DFT results

Within DFT-r2SCAN, La2Rh3PtAs4 (lanthanum rhodium platinum arsenide) (P-4m2) is found to have a V/N of 19 Å³ per atom. KNa2InF6 (potassium sodium indium fluoride) (R3) was studied in DFT-r2SCAN, where its V/N equals 15 Å³ per atom. Within DFT-r2SCAN, TiFeNiAl (F-43m) is found to have a V/N of 12 Å³ per atom. La2Mn6Rh7TiO24 (P1) was studied in DFT-HSE06, where its V/N equals 11 Å³ per atom. HfCo2NiSi5 (hafnium cobalt nickel silicide) (P3m1) was studied in DFT-r2SCAN, where its V/N equals 14 Å³ per atom. C4H10N2O2 (Pnma) was studied in r2SCAN+D4, where its V/N equals 9 Å³ per atom. In experiments on it, the volume is 10.03 Å³/atom (293 K, diffraction). Within DFT-r2SCAN, dicalcium silicate (C2/c) is found to have a V/N of 13 Å³ per atom. Measurements on Ca2SiO4 (P21/c) find a volume of 12.24 Å³/atom (diffraction). rubidium selenate (Pnma) was studied in DFT-r2SCAN, where its V/N equals 19 Å³ per atom. When Rb2SeO4 (Pnma) is measured, the volume is 19.18 Å³/atom (diffraction). NiAs-type aluminum arsenide (under uniaxial strain of +2% in the [0001] direction) was studied in DFT-PBEsol, where its V/N equals 18 Å³ per atom. Experiment gives unstrained AlAs (F-43m) a volume of 22.67 Å³/atom (diffraction). Within SevenNet-l3i5 (machine-learned potential), the Eu-Pt compound Eu2Pt (Fm-3m) is found to have a V/N of 31 Å³ per atom. the Ba-Mg-Rh-Cu compound Ba4MgRh2Cu (P-6m2) was studied in r2SCAN+rVV10, where its V/N equals 37 Å³ per atom. MgPt2Si (magnesium platinum silicide) (I4/mmm) was studied in DFT-PBEsol, where its V/N equals 14 Å³ per atom. Within DFT-r2SCAN, the Ti-Nb-Mo compound Ti3Nb4Mo2 (C2/m) is found to have a V/N of 17 Å³ per atom. Within DFT-PBEsol, Sc2SbAsO8 (P-1) is found to have a V/N of 11 Å³ per atom. Hf3Ti3Ge2Si (P-62m) was studied in DFT-r2SCAN, where its V/N equals 17 Å³ per atom. Within DFT-r2SCAN, LiRuAs (lithium ruthenium arsenide) (P4/nmm) is found to have a V/N of 16 Å³ per atom. Within HISS+SOC, NaSnH (sodium tin hydride) (P21/m) is found to have a V/N of 22 Å³ per atom. NaAgF2 (sodium silver fluoride) (Pmma) was studied in vdW-DF3-opt2, where its V/N equals 14 Å³ per atom. Within DFT-r2SCAN, YCu2Si2 (yttrium copper silicide) (I4/mmm) is found to have a V/N of 16 Å³ per atom. Within DFT-HSE06, the Co-Pt-In compound Co4Pt5In (P4/mmm) (remark: doubtful: the cell isn't fully relaxed) is found to have a V/N of 15 Å³ per atom. Within r2SCAN+rVV10, Pd2SnRuTe6 (palladium tin ruthenium telluride) (P2/m) is found to have a V/N of 24 Å³ per atom. Within HSEsol, Heusler Co2FeIn is found to have a V/N of 14 Å³ per atom. In experiments on Co2FeIn (Fm-3m), the volume is 11.67 Å³/atom (diffraction). body-centered cubic molybdenum was studied in LAK, where its V/N equals 16 Å³ per atom. As measured, it has a volume of 15.58 Å³/atom (diffraction). Within DFT-r2SCAN, YHfP2 (R-3m) is found to have a V/N of 20 Å³ per atom. GeSi3 (Cmcm) was studied in PET-OMAD-S (machine-learned potential), where its V/N equals 21 Å³ per atom. HfSnSe2Te2 (Pm) was studied in optB88-vdW, where its V/N equals 31 Å³ per atom. NaYZn2S4 (sodium yttrium zinc sulfide) (P-3m1) was studied in r2SCAN+rVV10, where its V/N equals 21 Å³ per atom. Sr4Nb3MoO12 (strontium niobium molybdenum oxide) (Im-3m) was studied in r2SCAN+U, where its V/N equals 13 Å³ per atom. Within DFT-PBEsol, HgSbAs (P3m1) is found to have a V/N of 25 Å³ per atom. Within DFT-HSE06, ScTi4Ni4CuGe5 (I-4) is found to have a V/N of 15 Å³ per atom. Gd2Cl5 (gadolinium chloride) (P21/m) was studied in r2SCAN+rVV10, where its V/N equals 25 Å³ per atom. Within DFT-r2SCAN, the Ni-Pt-Cu compound NiPt2Cu3 (Pmmm) is found to have a V/N of 13 Å³ per atom.